With r2SCAN+rVV10, we obtain for LiBi₃S₅ in C2/m, #12 (remark: without LO-TO splitting) a highest zone-center phonon of 366 cm⁻¹. Calculations on Hf₃SiO₈ in P-43m, #215 with PET-OMAD-S (machine-learned potential) (remark: without LO-TO splitting) yield a highest zone-center phonon of 813 cm⁻¹. With r2SCAN, we obtain for CuPt-ordered InGaP₂ in R3m, #160 (remark: without LO-TO splitting) a highest zone-center phonon of 358 cm⁻¹. Experimentally, InGaP2 (alloy, F-43m) has a highest zone-centre phonon of 372 cm⁻¹ (infrared transmission). Calculations on InAlAs₂ in P3m1, #156 with PBEsol (remark: without LO-TO splitting) yield a highest zone-center phonon of 342 cm⁻¹.